First-principles data

With DFT-r2SCAN, we obtain for tetragonal Y₂Pd₃CuSi₄ (No. 115) a per-atom electron population of the occupied Si(3p) states of 3.0 and a mean energy of the filled silicon 3p states measured from the Fermi level of -3.60 eV. With r²SCAN+rVV10, we obtain for rhombohedral RbNdTe₂ (No. 166) (remark: 4f levels left out) an E_hull of 0.0 meV per atom, a mass density of 5.18 g/cm3 and a formation energy E_f calculated with spin–orbit coupling (SOC) of -1.658 eV atom⁻¹. With r²SCAN+U, we obtain for CoV3(PO4)6 (P1) a single-crystal elastic constant C45 of 0.3 GPa, a single-crystal elastic constant C46 of 5.2 GPa and a single-crystal elastic constant C56 of 5.5 GPa. With DFT-r2SCAN, we obtain for orthorhombic La₂PtCu (No. 26) an interband part of Im ε(ω) at a photon energy of 0.5 eV of 58, an interband part of Im ε(ω) at a photon energy of 0.75 eV of 50, an interband part of Im ε(ω) at a photon energy of 1 eV of 45, an interband part of Im ε(ω) at a photon energy of 1.25 eV of 34, an interband part of Im ε(ω) at a photon energy of 1.5 eV of 22 and an interband part of Im ε(ω) at a photon energy of 2 eV of 14. With DFT-r2SCAN, we obtain for Zr2TiAuO (P4/mmm) an abs. cross section per particle volume (small sphere in water, 400–700 nm) of 17 μm²/μm³ and an abs. cross section per particle volume (small sphere in water, 700–1350 nm) of 5.0 μm²/μm³. With r²SCAN+rVV10, we obtain for C10H12O4 (P21/c) a theoretical energy band gap of 5.68 eV. Calculations on Ca₄Bi₂O(001) (I4/mmm)/MgS(100) (Fm3̄m) with r²SCAN+rVV10 yield an ideal work of separation of 0.432 J/m2, a closest atomic contact across the interface of 2.99 Å and an interface dipole of 0.220 eV. With DFT-HSE06, we obtain for trigonal HfP₂O₆F₂ (No. 164) a theoretical direct gap Eg^dir of 6.71 eV, a theoretical band-gap energy (incl. SOC) of 6.69 eV and a theoretical smallest direct gap including spin–orbit coupling (SOC) of 6.69 eV. With DFT-r2SCAN, we obtain for orthorhombic Fe₂Ni₅Ir (No. 55) a shortest Fe–Ni bond length of 2.47 Å, a shortest Ni–Ni distance of 2.50 Å and a shortest Ni–Ir bond length of 2.54 Å. Calculations on Y6P2Se3S (C2/m) with DFT-r2SCAN yield an ωp of 3.71 eV, a square root of the mean-square Fermi velocity of 6.15 ×10⁵ m/s, a ρ0λ product of 23.3 ×10⁻¹⁶ Ω m², a minimum unscreened plasma frequency of 3.05 eV, an ωp,max of 4.14 eV and a figure of merit ρλ along the optimal transport axis of 19.4 ×10⁻¹⁶ Ω m². With DFT-r2SCAN, we obtain for trigonal CaV₂O₆ (No. 162) a modulus of rigidity of 46.6 GPa, a tensile modulus of 124 GPa, a Poisson's ratio of 0.33, a mass density of 3.75 g/cm3, a bulk modulus under hydrostatic loading of 111 GPa and a universal anisotropy index A^U of 2.3. Experiment gives CaV2O6 (C2/m) a bulk modulus of 49.1 GPa (powder, high-pressure synchrotron X-ray diffraction). Calculations on tetragonal ZrPd₃In₂ (No. 123) with DFT-r2SCAN (remark: metallic, and in good metals electrons carry most of the heat) yield a Pugh's ductility index (B/G) of 3.19, a longitudinal sound velocity of 4.33 km s⁻¹, a transverse wave speed cT of 2.03 km s⁻¹, an average speed of sound of 2.29 km s⁻¹, a characteristic Debye temperature Θ of 260 K and a κph,min of 0.68 W/m·K.